* trigonal ordered ZnTe0.8Se0.2 (space group P3m1): hybrid DFT (HSE06) calculated band gap 1.50 eV
* monoclinic Cs3KZn2Sn2 intermetallic (space group Pm): hybrid DFT (HSE06) calculated band gap 0.88 eV
* Y6SnSe2S3 (space group C2/m): DFT (r2SCAN) calculated band gap 0.00 eV
* Al3As2Sb (space group P3m1): r2SCANh calculated band gap 1.51 eV
* hexagonal Ba3Rh(CN)3 (space group P63/m): GW (G0W0@r2SCAN) calculated band gap 1.29 eV
* orthorhombic Ga5PAsSb3 (space group Imm2): PBE0 calculated band gap 1.48 eV
* tetragonal lead cadmium selenide (Pb3CdSe4) (space group I4/mmm): evGW@r2SCAN calculated band gap 0.73 eV
* monoclinic magnesium tin oxide (MgSn3O4) (space group C2/m), isolated sheet, 1 ML: DFT (r2SCAN) calculated band gap 2.61 eV
* triclinic C6H20N2O9Pt (space group P-1): hybrid DFT (HSE06) calculated band gap 4.67 eV
* monoclinic GeH3BCl5NSi (space group P21/m): r2SCAN+rVV10 calculated band gap 5.32 eV
* CdI2-type MgI2 (space group P-3m1): r2SCAN+rVV10 calculated band gap 4.08 eV
* wurtzite AlN (space group P63mc): evGW0 calculated band gap 6.60 eV [measured: band gap 6.2 eV (adamantine, 300 K)]
* tetragonal hafnium ruthenium tin germanide (Hf2Ru4SnGe) (space group P4/mmm): hybrid DFT (HSE06) calculated band gap 0.42 eV
* tetragonal strontium indium oxide (Sr3In2O6) (space group I4/mmm): AM05 calculated band gap 0.97 eV
* cubic zinc telluride (ZnTe) (space group F-43m), [001]–[110] shear strain: +1.5%: DFT-PBEsol calculated band gap 1.21 eV [measured: unstrained ZnTe (cubic, F-43m): band gap 2.28 eV (300 K, direct)]
* tetragonal Ga4PAs2Sb (space group I-4): r2SCANh calculated band gap 1.33 eV
* tetragonal calcium chromium oxide (Ca2Cr2O5) (space group P4/mmm): DFT-PBEsol (remark: not the ground state) calculated band gap 0.00 eV
* monoclinic Fr4Np3Si4O17 (space group C2/m): r2SCAN+U calculated band gap 0.43 eV
* tetragonal lithium oxide (Li2O) (space group P42/mnm), initial symmetry Pnnm: DFT (r2SCAN) calculated band gap 4.21 eV [measured: Li2O (Fm-3m): band gap 8.0 eV (single crystal)]
* Ag4CuPd3O8 (space group C2/m): r2SCAN+U calculated band gap 0.00 eV
* trigonal Ac2O2Se (space group P-3m1): hybrid DFT (HSE06) calculated band gap 3.33 eV
* tetragonal Sr5Mg4In intermetallic (space group P4/mmm): DFT (r2SCAN) calculated band gap 0.00 eV
* tetragonal ruthenium silicide (RuSi) (space group P4/nmm), using the PtSi cell parameters: DFT (LDA) calculated band gap 0.00 eV [measured: unstrained RuSi (P213): band gap 0.26 eV (electrical transport)]
* tetragonal calcium scandium oxide (Ca3Sc2O6) (space group I4/mmm), under 6 GPa: HLE17 calculated band gap 4.04 eV